DFT results

PBEsol on HSE06 bands+SOC predicts that wurtzite zinc telluride (space group P6_3mc) (pressurized to 2 GPa) has an electron mobility at 300 K (mean over directions) of 1115 cm²/(V s), an electron mobility at 300 K (in the basal plane) of 1072 cm²/(V s), an electron mobility at 300 K (along c) of 1201 cm²/(V s), a hole mobility at 300 K (mean over directions) of 195.3 cm²/(V s), a hole mobility at 300 K (in the basal plane) of 237.0 cm²/(V s) and a hole mobility at 300 K (along c) of 112.0 cm²/(V s). In the lab, ZnTe (F-43m) shows a hole mobility of 0.01 m²/(V s) (300 K, p-type). In the lab, ZnTe (F-43m) at ambient pressure shows a hole mobility of 74 cm²/(V s) (295 K, Hall mobility, Hall effect and current-voltage measurements) and a hole mobility of 100 cm²/(V s) (298 K). In the lab, ZnTe (phase not stated) shows an electron mobility of 340 cm²/(V s) (single crystal, n-type, strongly illuminated). In the lab, ZnTe (sphalerite, F-43m) at ambient pressure shows an electron mobility of 340 cm²/(V s) (298 K). PBEsol on HSE06 bands+SOC gives BeZnSeTe (space group Pmm2) (under uniaxial strain of +0.5% in the [001] direction) an electron mobility at 300 K (mean over directions) of 357.3 cm²/(V s), an electron mobility at 300 K (along the stress) of 343.6 cm²/(V s), an electron mobility at 300 K (across the stress, on average) of 364.1 cm²/(V s), a hole mobility at 300 K (mean over directions) of 195.7 cm²/(V s), a hole mobility at 300 K (along the stress) of 145.5 cm²/(V s) and a hole mobility at 300 K (across the stress, on average) of 220.9 cm²/(V s). PBEsol on HSE06 bands+SOC predicts that MgZnO2 (space group Pmmn) (+0.75% biaxial strain in the (100) plane) has an electron mobility at 300 K (mean over directions) of 235.0 cm²/(V s), an electron mobility at 300 K (in the strained plane, on average) of 248.9 cm²/(V s) and an electron mobility at 300 K (normal to the strained plane) of 207.2 cm²/(V s).